Computed values

Compound	Symmetry	System	expt.	Theory	Result
zinc-blende InSb	F-43m	at 4 GPa	InSb (F-43m) at ambient pressure: shear modulus = 22.1 GPa (isotropic average of measured elastic constants), C11 = 69.18 GPa (single crystal, 0 K, ultrasonic pulses), C44 = 30.2 GPa (single crystal, 300 K); InSb (sphalerite, F-43m) at ambient pressure: Poisson's ratio = 0.27; InSb (zincblende, F-43m) at ambient pressure: Young's modulus = 61.9 GPa (isotropic polycrystal average), C12 = 37.35 GPa (298 K)	DFT (PBEsol)	Voigt–Reuss–Hill shear modulus 20.78 GPa; modulus of elasticity (Hill average) 56.03 GPa; second-order elastic constant C<sub>11</sub> 79.04 GPa; second-order elastic constant C<sub>12</sub> 52.67 GPa; second-order elastic constant C<sub>44</sub> 28.20 GPa; Poisson's ratio ν<sub>H</sub> in the Hill approximation 0.348
LiYSe<sub>2</sub>	#166	-	-	PET-OMAD-S (machine-learned potential)	Voigt–Reuss–Hill shear modulus 27.24 GPa; modulus of elasticity (Hill average) 67.40 GPa; second-order elastic constant C<sub>11</sub> 92.22 GPa; second-order elastic constant C<sub>12</sub> 23.56 GPa; second-order elastic constant C<sub>13</sub> 21.60 GPa; second-order elastic constant C<sub>33</sub> 70.07 GPa